DFT results

When unstrained Au2Pb (Fd-3m) is measured, the volume is 20.75 Å³/atom (diffraction). DFT-LDA predicts that cubic Laves phase Au$_2$Pb (under biaxial strain of -1.5% in the (001) plane) has a cell volume per atom of 20.4 A^3/atom.

r²SCAN predicts that Pa$_7$Tl (Fm$\bar{3}$m) has a reflectance at 450 nm of 67 %, a reflectance at 550 nm of 71 %, a reflectance at 633 nm of 71 % and a reflectance at 650 nm of 71 %.

r²SCAN gives PuRhGa (P$\bar{6}$2m) a Fermi-level density of states g(E$_F$) in the presence of SOC of 1.12 per eV per atom.

DFT-LDA predicts that MnCuN (P4/nmm) (at a pressure of 12 GPa) has a computed energy band gap of 0.00 eV.

r2SCAN+rVV10 predicts that HgZnSe2 (Cm) (at 300 K) has a phononic part of the thermal conductivity of 0.87 W m⁻¹ K⁻¹, an isotope-pure lattice thermal conductivity (LTC) of 0.87 W m⁻¹ K⁻¹, a lattice thermal conductivity of a polycrystal with 100 nm grains of 0.71 W m⁻¹ K⁻¹, a thermal diffusivity due to phonons of 0.55 mm²/s, a volumetric specific heat at constant volume of 1.56 MJ/(m³ K) and a mode-heat-capacity-weighted average anharmonic linewidth as a percentage of frequency of 5.7.

r²SCAN predicts that Rh$_2$CuGe (P4/mmm) has a density of states at the Fermi level of 0.55 per eV per atom.

r2SCAN+rVV10 predicts that PbHS (P21/c) has an electron effective mass parallel to the layers of 0.20 mₑ, a density of states effective mass for electrons of 1.1 mₑ, a CB effective density of states at room temperature of 2.8e+19 cm⁻³, a CB1–CB2 separation of 0.31 eV, a hole effective mass m$_h$* of 0.32 mₑ and an in-plane effective mass of holes of 0.21 mₑ.

r²SCAN gives the strontium–zirconium complex (Sr$_\text{Hf}$–Zr$_\text{Hf}$) in HfO$_2$ (Pca2$_1$) (remark: the host may rearrange around Sr_Hf–Zr_Hf(+2); the host may rearrange around Sr_Hf(+2)) a pair binding energy (Sr$_\text{Hf}^{+2}$ + Zr$_\text{Hf}^{0}$ → (Sr$_\text{Hf}$–Zr$_\text{Hf}$)$^{+2}$, positive if bound) of 0.01 eV.

r²SCAN predicts that K$_2$Na$_2$Sb$_2$F$_{10}$·3H$_2$O (Cmcm) has a minimum oxygen–hydrogen bond distance d$_{min}$ of 0.97 Å, a minimum hydrogen–fluorine bond distance d$_{min}$ of 1.98 Å, a minimum antimony–fluorine bond distance d$_{min}$ of 2.00 Å, a minimum sodium–fluorine bond distance d$_{min}$ of 2.23 Å and a minimum potassium–fluorine bond distance d$_{min}$ of 2.71 Å.

r²SCAN gives SrCu4Si (Cmmm) a spectral extent of optical hyperbolicity of 0.00 eV and an average interband dielectric loss factor ε″ over the 800–2500 nm band of 29.

HSE gives Na$_{12}$Co$_4$NbO$_4$(CO$_3$)$_4$(PO$_4$)$_3$ (P1) a cell volume per atom of 12.1 A^3/atom.

r²SCAN gives Ti$_2$RhCu$_2$Ge$_2$Si$_2$ (Pnma) (NM calculation) a computed energy band gap of 0.00 eV.

DFT-LDA gives Zr2PdLi3Al2 (P3m1) a near-Fermi-level density of states (DOS, window half-width ≈ 0.2 eV) of 0.614 states/eV per atom.

r2SCAN+rVV10 predicts that C$_{17}$H$_{15}$ClO$_2$ (P2$_1$) has a splitting of the top two valence bands of 0.00 eV.

r²SCAN gives La$_6$C$_2$O$_2$N (C2/m) a modulus of elasticity in shear of 47.7 GPa, a tensile modulus of 120 GPa, a ν of 0.26, a crystal density of 6.59 g/cm^3, a K of 84.8 GPa and a universal anisotropic index of 0.04.

r2SCAN + SOC gives conduction electrons in MgAs$_4$ (P4$_1$2$_1$2) (remark: The undoped crystal's own electrons and holes change the coefficient by 10 μV/K or more up to 10¹⁸ per cm³ at 900 K, and the second set's often at heavier doping and lower temperature too. Those values hang on the gap, and on giving electrons and holes the same relaxation time. r2SCAN usually makes a gap too narrow. HSE06 gives these bands a gap of 1.45 eV) a Seebeck coefficient S at room temperature and doping concentration 1e+18 cm⁻³ of -585 μV K⁻¹, a Seebeck coefficient S at room temperature and doping concentration 1e+19 cm⁻³ of -387 μV K⁻¹, a Seebeck coefficient S at room temperature and doping concentration 1e+20 cm⁻³ of -193 μV K⁻¹ and a Seebeck coefficient S at room temperature and doping concentration 1e+21 cm⁻³ of -56 μV K⁻¹.

r2SCAN+rVV10 gives C$_{13}$H$_8$Cl$_2$N$_6$O$_2$ (P$\bar{1}$) a N 2p PDOS per atom integrated over occupied states of 2.9, a N 2p-band center vs. VBM (occupied states) of -5.28 eV, a Cl 3p PDOS per atom integrated over occupied states of 5.0 and a Cl 3p-band center vs. VBM (occupied states) of -3.18 eV.

r2SCAN+U gives Mn4Si5O15 (P-1) a conduction-band effective mass of 3.30 mₑ.

r2SCAN shifted to the HSE06 gap gives FrIO$_3$ (R3m) a n(E ⊥ c) at 589 nm of 1.95 and a refractive index along the c axis at 589 nm of 1.77.

r²SCAN predicts that KCu(CO$_3$)F (Pmc2$_1$) (calculated at 300 K) has a phononic part of the thermal conductivity of 1.7 W m⁻¹ K⁻¹, an isotope-pure lattice thermal conductivity (LTC) of 1.7 W m⁻¹ K⁻¹, a lattice thermal conductivity of a polycrystal with 100 nm grains of 1.5 W m⁻¹ K⁻¹, a thermal diffusivity due to phonons of 0.76 mm²/s, a volumetric specific heat at constant volume of 2.30 MJ/(m³ K) and a mode-heat-capacity-weighted average anharmonic linewidth as a percentage of frequency of 5.1.

r²SCAN predicts that La2SbO2 (I4/mmm) has a cell volume per atom of 23.1 A^3/atom.

r2SCAN+rVV10 predicts that δ-NbN(100) on top of Cu$_2$ZnSiTe$_4$(001) (remark: this method failed a lab check: work of separation) has a work of separation per unit area of 0.88 J m-2.

PBEsol+DMFT predicts that VPt$_3$ (Pm$\bar{3}$m) has a largest long-lived d-shell local moment in the paramagnetic state of 1.356 μ_B, a maximum equal-time d-shell moment of 2.219 μ_B and a QP mass enhancement of 2.082.

r²SCAN gives Mg3Rh2AuIn3 (P-62m) a lightness (L*) of 76, a CIELAB a* of 8, a CIE b* of 2 and a CIE 1976 a,b chroma of 8.

r2SCAN+rVV10 predicts that BaAu$_2$SnSe$_3$S (P1) has a splitting of the top two valence bands of 1.22 eV.

r²SCAN predicts that one-dimensional long-period superstructure PdCu$_3$ (P4/mmm) has a modulus of elasticity in shear of 57.8 GPa, a tensile modulus of 156 GPa, a ν of 0.35, a crystal density of 9.96 g/cm^3, a K of 169 GPa and a universal anisotropic index of 1.4.

r2SCAN+rVV10 shifted to the HSE06 gap predicts that Sr$_3$SbAs$_2$ (P$\bar{6}$2m) has a computed absorption threshold measured from the band-gap energy of 1.41 eV, a direct absorption onset at α = 10 μm⁻¹ of 1.90 eV and an ideal PCE at 0.5 μm absorber thickness (direct transitions only) of 2.6 %.

r2SCAN with HSE06 band edges gives a phosphorus vacancy in Ga$_7$AlP$_8$ (F$\bar{4}$3m) (16e (0.88, 0.88, 0.88), under optimal growth conditions for forming this defect) (remark: further charges may be stable) a formation energy E$_f$ of the defect with charge -3 for a Fermi level at the top of the valence band of 7.60 eV.

r²SCAN gives LaY$_7$Sc$_2$ (Immm) a net spin moment of 0.00 μB/atom.

r2SCAN+rVV10 gives Cd substituting for In in InGaBAs3 (Imm2) (1 in 5) (remark: doubtful) a total spin moment per cell of 0.481 μ_B and a largest atomic spin magnetic moment of 0.058 μ_B.

r2SCAN+rVV10 gives La$_2$O$_2$S(01$\bar{1}$1) on top of Sm$_2$O$_2$S(01$\bar{1}$1) a work of separation per unit area of 1.71 J m-2, a shortest interfacial contact distance of 2.32 Å and an interfacial dipole energy of -0.364 eV.

r²SCAN predicts that Zr$_4$Ta$_3$ (I4/mmm) has a spectral extent of optical hyperbolicity of 0.00 eV and an average interband dielectric loss factor ε″ over the 800–2500 nm band of 50.